Simulation summary

With r2SCAN, we obtain for V$_{8}$AlC$_{4}$ in C2/m a volume of 11 Å³ per atom.
With r2SCAN+rVV10, we obtain for a disordered solid solution of Zn$_{0.886}$Cd$_{0.114}$Te in F$\bar{4}$3m a volume of 29 Å³ per atom.
With PBEsol, we obtain for Mg$_{3}$InTe$_{4}$ in Cmmm a volume of 27 Å³ per atom.
With PET-OMat-S (machine-learned potential), we obtain for WCo4Pt in F-43m a volume of 12 Å³ per atom.
Calculations on Ge$_{4}$SPoTe$_{2}$ in Fmm2 with PET-MAD-S 1.6 (machine-learned potential) yield a volume of 27 Å³ per atom.
With r2SCAN+rVV10, we obtain for SrPd$_{3}$Bi$_{2}$ in C2/m a volume of 22 Å³ per atom.
Calculations on Pd5Ag2As in I4/mmm (-1.5% biaxial strain in the (110) plane) with MACE-MPA-0 (machine-learned potential) (remark: doubtful: it relaxed to a cell whose proportions differ from the given one's by over 8%) yield a volume of 16 Å³ per atom.
With r2SCAN, we obtain for CoNi3 in I4/mmm a volume of 11 Å³ per atom.
Calculations on Sc$_{3}$Hf$_{2}$Sb$_{3}$ in P6$_{3}$/mcm with r2SCAN yield a volume of 22 Å³ per atom.
Experimentally, unstrained HgF2 (Fm-3m) has a volume of 14.17 Å³/atom (diffraction). With HSE06, we obtain for HgF2 in Pnma (+1% uniaxial strain along [100]) a volume of 14 Å³ per atom.
Calculations on Sr$_{2}$PdSn$_{6}$ in P$\bar{3}$m1 with r2SCAN yield a volume of 27 Å³ per atom.
Experiment gives ZnS (P63mc) a volume of 19.81 Å³/atom (diffraction). Calculations on wurtzite zinc sulfide with r2SCAN+D3(BJ) yield a volume of 19 Å³ per atom.
With PET-OMAD-S (machine-learned potential), we obtain for GaAl4N5 in Imm2 (+0.5% uniaxial strain along [100]) a volume of 11 Å³ per atom.
With r2SCAN, we obtain for ordered SrGe$_{0.5}$Si$_{0.5}$ in Amm2 a volume of 28 Å³ per atom.
With rVV10, we obtain for C$_{6}$H$_{6}$INO in P2$_{1}$ (pressurized to 0.5 GPa) a volume of 11 Å³ per atom.
With r2SCAN, we obtain for Ta$_{4}$Nb$_{2}$Ge$_{3}$C$_{3}$ in C2/c a volume of 14 Å³ per atom.
With r2SCAN, we obtain for Hf2IrZn in P4/mmm a volume of 18 Å³ per atom.
In the lab, PdLi (Pm-3m) shows a volume of 13.31 Å³/atom (diffraction). Calculations on CsCl-type PdLi in Pm-3m with vdW-DF3-opt2 yield a volume of 13 Å³ per atom.
Calculations on KInBr$_{3}$ in P$\bar{3}$ with r2SCAN+rVV10 yield a volume of 33 Å³ per atom.
With r2SCAN, we obtain for Gd$_{3}$Ru$_{2}$Ge$_{3}$ in Cmcm a volume of 21 Å³ per atom.
With PBEsol, we obtain for MnNiSi$_{4}$ in P4/mmm a volume of 13 Å³ per atom.
With r2SCAN, we obtain for Sr$_{2}$CaRhO$_{6}$ in P2$_{1}$/c a volume of 14 Å³ per atom.
Calculations on Sc6Pd7Al16 in Fm-3m with r2SCAN yield a volume of 16 Å³ per atom.
With PET-OMat-S (machine-learned potential), we obtain for Ag4Ge2S2Te3Se in P1 a volume of 28 Å³ per atom.